{"formula": "Cd2Be2S3Se", "sg": "R3m", "xc": "evGW0@r²SCAN", "calculated direct band gap [eV]": 2.917}
{"formula": "CsCl-type CdLu", "xc": "r2SCAN", "5d-projected electron count per Lu site in the occupied bands": 2.5, "barycentre of the filled part of the Lu 5d band referenced to the Fermi energy [eV]": -1.94, "4f-projected electron count per Lu site in the occupied bands": 14, "barycentre of the filled part of the Lu 4f band referenced to the Fermi energy [eV]": -5.59, "4d-projected electron count per Cd site in the occupied bands": 9.9, "barycentre of the filled part of the Cd 4d band referenced to the Fermi energy [eV]": -9.08}
{"formula": "tetragonal potassium tetrahydridoborate", "xc": "r2SCAN", "specific heat at constant volume at 298 K [J/g·K]": 1.33}
{"formula": "GaCdAgTe3", "sg": "No. 8", "xc": "HSE06 + SOC", "smallest principal value of intrinsic σ/τ at 300 K [×10¹⁸ per Ω m s]": 3.4e-06, "smallest principal value of intrinsic σ/τ at 600 K [×10¹⁸ per Ω m s]": 0.0040, "smallest principal value of intrinsic σ/τ at 900 K [×10¹⁸ per Ω m s]": 0.050}
{"formula": "ZrMgGe", "sg": "No. 62", "xc": "r2SCAN", "volume [Å³/atom]": 18.9}
{"formula": "Li5La5Si4N12", "sg": "P-4b2", "case": "Si vacancy, in the growth that favours it most", "xc": "r²SCAN with HSE06 band edges", "formation energy at the VBM for charge state +2 [eV]": 1.58, "formation energy at the VBM for charge state +1 [eV]": 3.24, "formation energy at the VBM for charge state -1 [eV]": 7.43, "formation energy at the VBM for charge state -2 [eV]": 9.61, "formation energy at the VBM for charge state -3 [eV]": 11.83, "formation energy at the VBM for charge state -4 [eV]": 14.01}
{"formula": "GaZn2La3", "sg": "No. 65", "case": "(100) facet, slab thickness = 10.5 Å", "xc": "r²SCAN+D3(BJ)", "near-Fermi-level density of states (DOS, window half-width ≈ 0.2 eV) [states/eV per atom]": 0.789}
{"formula": "NiB", "sg": "Cmcm", "case": "dilute Si solute", "xc": "r2SCAN", "remark": "it replaces B; with a chemical potential of 0.0 eV for the replaced atom", "solution energy relative to the elemental solute [eV]": 1.51}
{"formula": "Ba2Zn2As3", "sg": "C2/m", "xc": "r²SCAN+rVV10 shifted to the HSE06 gap", "refractive index (589 nm, 54° from c)": 3.68, "refractive index along the b axis at 589 nm": 3.80, "refractive index at 589 nm in a direction 17° from the a axis": 4.02}
{"formula": "orthorhombic calcium dibromide", "xc": "revPBE+D3", "volume [Å³/atom]": 31.8, "expt.": "volume = 32.74 Å³/atom (diffraction)"}
{"formula": "Zn16CoLa2", "sg": "No. 160", "xc": "r2SCAN", "total magnetic moment per atom [μB per atom]": 0.00}
{"formula": "AlCo2Fe2", "sg": "No. 166", "case": "(01-18) facet", "xc": "r2SCAN", "E_vac − EF [eV]": 4.44}
{"formula": "CaTi4Rh5", "sg": "P4/mmm", "xc": "r2SCAN", "average interband ε₂ between 800 and 2500 nm": 40}
{"formula": "Ge2SiSe6", "sg": "No. 15", "xc": "r²SCAN+rVV10", "formation enthalpy [eV atom⁻¹]": -0.32}
{"formula": "rhenium ditelluride", "sg": "No. 2", "xc": "rev-vdW-DF2", "Wulff shape elongation": 1.42, "degree of flatness of the equilibrium particle shape": 3.71, "Wulff area fraction of the main facet family [%]": 63, "average surface energy γ_avg of the Wulff particle [J m⁻²]": 0.36, "energy of formation of a 5 nm nanocrystal [eV atom⁻¹]": 0.058, "sphericity of the Wulff shape": 0.65}
{"formula": "TmNaS2", "sg": "No. 166", "case": "holes in the valence band", "xc": "r²SCAN + SOC", "S at carrier concentration 1e+18 cm⁻³ and T = 300 K [μV K⁻¹]": 508, "S at carrier concentration 1e+19 cm⁻³ and T = 300 K [μV K⁻¹]": 316, "S at carrier concentration 1e+20 cm⁻³ and T = 300 K [μV K⁻¹]": 160, "S at carrier concentration 1e+21 cm⁻³ and T = 300 K [μV K⁻¹]": 82}
{"formula": "Cu2Sb3", "sg": "R-3c", "xc": "r2SCAN", "3d-projected electron count per Cu site in the occupied bands": 9.7, "barycentre of the filled part of the Cu 3d band referenced to the Fermi energy [eV]": -3.75, "5s-projected electron count per Sb site in the occupied bands": 1.8, "barycentre of the filled part of the Sb 5s band referenced to the Fermi energy [eV]": -9.29, "5p-projected electron count per Sb site in the occupied bands": 3.4, "barycentre of the filled part of the Sb 5p band referenced to the Fermi energy [eV]": -3.32}
{"formula": "InAgSeS", "sg": "No. 9", "case": "substitutional tin on the indium site, at the allowed chemical potentials that minimize its formation energy", "xc": "r²SCAN+rVV10 with HSE06 band edges", "remark": "further charges may be stable", "formation energy (EF = Eg/2) [eV]": 0.28}
{"formula": "LaGaO3/KSbO3 grown on LaGaO3(001)", "xc": "a dielectric-dependent hybrid + SOC", "remark": "this method failed a lab check: barrier for electrons", "conduction band lineup (second layer measured from the first layer) [eV]": -4.64}
{"formula": "IrRu3La2", "sg": "No. 166", "xc": "r2SCAN", "elastic stiffness constant C11 [GPa]": 183, "elastic stiffness constant C12 [GPa]": 169, "elastic stiffness constant C13 [GPa]": 140, "elastic stiffness constant C33 [GPa]": 181, "elastic stiffness constant C44 [GPa]": 28.5, "elastic stiffness constant C14 [GPa]": 9.2}
{"formula": "LaYIrO6", "sg": "P-31c", "xc": "r2SCAN", "bulk modulus [GPa]": 127}
{"formula": "MgNb2O6", "sg": "C2/m", "case": "electrons", "xc": "HSE06 + SOC", "S at carrier concentration 1e+18 cm⁻³ and T = 600 K [μV K⁻¹]": -815, "S at carrier concentration 1e+19 cm⁻³ and T = 600 K [μV K⁻¹]": -616, "S at carrier concentration 1e+20 cm⁻³ and T = 600 K [μV K⁻¹]": -418, "S at carrier concentration 1e+21 cm⁻³ and T = 600 K [μV K⁻¹]": -223}
{"formula": "RuY6Se5", "sg": "No. 12", "xc": "HSE06", "formation enthalpy [eV atom⁻¹]": -1.73}
{"formula": "monoclinic hafnium(IV) oxide", "sg": "No. 14", "case": "defect pair of substitutional nitrogen on the oxygen site and substitutional silicon on the hafnium site", "xc": "HSE06", "metastable ε(+/2+) − Ev [eV]": 2.20, "metastable Ec − ε(+/2+) [eV]": 3.49, "metastable ε(0/+) − Ev [eV]": 2.42, "metastable Ec − ε(0/+) [eV]": 3.26, "metastable ε(−/0) − Ev [eV]": 1.89, "metastable Ec − ε(−/0) [eV]": 3.80}
{"formula": "Ho2Ni3B6", "sg": "Cmmm", "xc": "r2SCAN", "formation enthalpy [eV atom⁻¹]": -0.64}
{"formula": "HfZrCS", "sg": "P63mc", "xc": "OFR2", "near-Fermi-level density of states (DOS, window half-width ≈ 0.2 eV) [states/eV per atom]": 0.202}
{"formula": "Cu4Y4K2Se9", "sg": "No. 12", "xc": "r2SCAN", "√⟨u²⟩ per Cartesian component for K at 0 K [Å]": 0.065, "√⟨u²⟩ per Cartesian component for Y at 0 K [Å]": 0.041, "√⟨u²⟩ per Cartesian component for Cu at 0 K [Å]": 0.054, "√⟨u²⟩ per Cartesian component for Se at 0 K [Å]": 0.043}
{"formula": "HfSi(110)/Ga2AsP(001) [zincblende (100)]", "xc": "r²SCAN+rVV10", "remark": "this method failed a lab check: work of separation", "work of interfacial separation [J m⁻²]": 1.62}
{"formula": "cobalt(II) orthoborate", "sg": "No. 58", "case": "absolute temperature 300 K", "xc": "r²SCAN+U", "phonon thermal conductivity [W/(m K)]": 6.8, "κL (isotopically pure) [W/(m K)]": 6.9, "phonon thermal conductivity for a grain size of 100 nm [W/(m K)]": 4.6, "thermal diffusivity of the lattice [mm²/s]": 2.3, "volumetric heat capacity at constant volume [MJ/(m³ K)]": 2.89, "anharmonic linewidth/frequency (heat-capacity-weighted, %)": 2.0}
{"formula": "PaTlKCl6", "sg": "No. 163", "xc": "r²SCAN+rVV10", "formation enthalpy [eV atom⁻¹]": -2.06}
{"formula": "Re3TlBr10", "sg": "No. 12", "xc": "r²SCAN+rVV10", "formation enthalpy [eV atom⁻¹]": -0.52}
{"formula": "Zn4AgPt", "sg": "No. 12", "xc": "r2SCAN", "elastic stiffness constant C46 [GPa]": -8.3}